Crystal, Space group, System, measured, Functional, Result
Al2O3, R-3, -, "Al2O3 (alumina): linear thermal expansion coefficient = 6.5 10⁻⁶/K (ceramic); Al2O3 (phase not stated): linear thermal expansion coefficient = 8.3 10⁻⁶/K (single crystal, in the basal plane, average coefficient); Al2O3 (α, R-3c): linear thermal expansion coefficient = 8 10⁻⁶/K (single crystal, along c, 298 to 573 K), Grüneisen parameter = 1.32, heat capacity = 79.04 J/(mol K)", PET-OMAD-S (machine-learned potential), wavenumber of the lowest-lying optical phonon at the Brillouin zone centre (negative if imaginary) 273.6 cm^-1; isotropically averaged linear thermal expansion coefficient (TEC) at 300 K 5.571 10⁻⁶/K; linear thermal expansion coefficient perpendicular to the c axis at 300 K 6.327 10⁻⁶/K; linear expansion coefficient α_∥c at 300 K 4.060 10⁻⁶/K; mean Gruneisen parameter ⟨γ⟩ (300 K) 1.067; C_p at 300 K 81.70 J/(mol K)
Sr₃In₁₁ intermetallic, No. 71, -, -, r²SCAN, energy above hull (E_hull) 7 meV per atom; cohesive energy (E_coh) 2.69 eV/atom; electronic DOS g(E_F) 0.38 per eV per atom; unrenormalised electronic heat capacity coefficient 12.6 mJ/(mol K²); theoretical density 6.36 g/cm3
stannite Cu₂CdSiTe₄, No. 121, -, -, "r2SCAN+rVV10, quasi-harmonic to first order, at constant pressure, with the electrons' part, if any", constant-pressure heat capacity C_p at 300 K computed with the r2SCAN functional 191.2 J/(mol K)
FePt₄Zn₃ intermetallic, No. 51, -, -, r²SCAN, energy above hull (E_hull) 31 meV per atom; cohesive energy (E_coh) 4.50 eV/atom; electronic DOS g(E_F) 0.32 per eV per atom; unrenormalised electronic heat capacity coefficient 6.00 mJ/(mol K²); theoretical density 15.13 g/cm3; formation enthalpy with spin-orbit coupling -0.500 eV/atom
RuCo₆ intermetallic, No. 12, +0.5% equibiaxial strain in (100), -, PBEsol+DMFT, Sommerfeld constant 62.643 mJ/(mol K²)
LiNb₁₀O₁₈ (lithium niobium oxide), No. 14, -, -, r²SCAN, energy above hull (E_hull) 32 meV per atom; cohesive energy (E_coh) 6.70 eV/atom; electronic DOS g(E_F) 0.23 per eV per atom; unrenormalised electronic heat capacity coefficient 15.7 mJ/(mol K²); theoretical density 5.71 g/cm3
Y₂Ru₂Zn intermetallic, No. 71, under +3.6% shear between [010] and [100], -, PBEsol+DMFT, Sommerfeld constant 13.145 mJ/(mol K²)
calcium ferrite-type MgAl2O4, Pnma, -, "bulk modulus = 213 GPa (calcium ferrite type, equation-of-state fit, K' fixed to 4); MgAl2O4 (Fd-3m): volume = 9.45 Å³/atom (diffraction), heat capacity = 115.9 J/(mol K) (298.15 K, evaluated compilation); MgAl2O4 (spinel, Fd-3m): density = 3.55 g/cm³", r²SCAN, 300 K volume 8.68 Å³ per atom; mass density at 300 K 3.89 g/cm3; bulk modulus K_0 in the static approximation 215 GPa; bulk modulus at 0 K 208 GPa; bulk modulus at 300 K 205 GPa; Cp at 300 K 120.4 J/(mol K)